compound; space group; case; method; result; observed
tetragonal Ga₂SnTe; I-42d; p-type transport; HSE06+SOC; "(S²σ/τ)_max at room temperature subject to abs(S) ≥ 100 μV/K 4.6 ×10¹⁰ W/(m K² s); (S²σ/τ)_max at T = 600 K subject to abs(S) ≥ 100 μV/K 17 ×10¹⁰ W/(m K² s); (S²σ/τ)_max at T = 900 K subject to abs(S) ≥ 100 μV/K 40 ×10¹⁰ W/(m K² s)"; -
cubic GeMnNbRu; F-43m; -; HSE06; calculated band gap E_g 0.4 eV; -
monoclinic CuMgSe₃Y; P2₁/m; electron transport; HSE06+SOC; "thermopower at 900 K for a doping level of 1e+18 cm⁻³ -548 μV K⁻¹; thermopower at 900 K for a doping level of 1e+19 cm⁻³ -352 μV K⁻¹; thermopower at 900 K for a doping level of 1e+20 cm⁻³ -168 μV K⁻¹"; -
hexagonal epsilon-niobium nitride; -; at 1.5 GPa; PET-OMat-S (machine-learned potential); atomic volume 11 Å³ per atom; NbN (Fm-3m) at ambient pressure: volume 10.57 Å³/atom (diffraction)
tetragonal Ga₂NiPd₄Zn; P4/mmm; -; r2SCAN; "average QTAIM charge of Ni 0.16 e; average QTAIM charge of Pd -0.47 e; average QTAIM charge of Zn 0.52 e; average QTAIM charge of Ga 0.60 e"; -
cubic Ir₂MgSi; Fm-3m; -; r2SCAN; "imaginary dielectric function ε_2 (interband only) at 3 eV 14; imaginary dielectric function ε_2 (interband only) at 5 eV 8.8"; -
rhombohedral barium titanate; R3m; +1.6% biaxial strain in the (11-20) plane, other dimensions held; LDA; "strain energy E_s 6.169 meV per atom; mean biaxial stress (tension positive) 4.982 GPa"; -
SrZnNiF6; P-31c; (10-10) surface, ending in 4 F over ZnNi, from the bulk band edges; r2SCAN+U; surface electron affinity 2.4 eV; -
hexagonal OPoSrZn; P6₃mc; -; r2SCAN; valence-band separation E_v1 − E_v2 0.00 eV; -
hexagonal LaMg₂P₃Zn; P6₃/mmc; at 600 K; r2SCAN; "κ_lat 4.0 W/m·K; isotopically pure lattice thermal conductivity 4.0 W/m·K; lattice thermal conductivity κ_L for 100 nm grains 2.8 W/m·K; thermal diffusivity due to phonons 2.2 mm²/s; isochoric heat capacity per unit volume 1.78 MJ/(m³ K); heat-capacity-weighted anharmonic linewidth-to-frequency ratio in percent 2.9"; -
hexagonal RuSiZr; P-62m; -; r2SCAN; "density 7.69 g/cc; signed distance to the hull of all other phases (positive above) 10 meV per atom; atomization energy per atom 6.54 eV atom⁻¹; total DOS at the Fermi energy 0.43 per eV per atom"; -
Na3Ca2SbS6; C2/m; -; r2SCAN shifted to the HSE06 gap; "calculated E_onset − E_g 0.06 eV; optical absorption edge at 10 μm⁻¹ (direct transitions only) 2.34 eV; α at 589 nm (direct transitions only) 5.3 per μm; ideal solar cell efficiency for a 0.5 μm thick absorber with direct absorption only 22.8 %"; -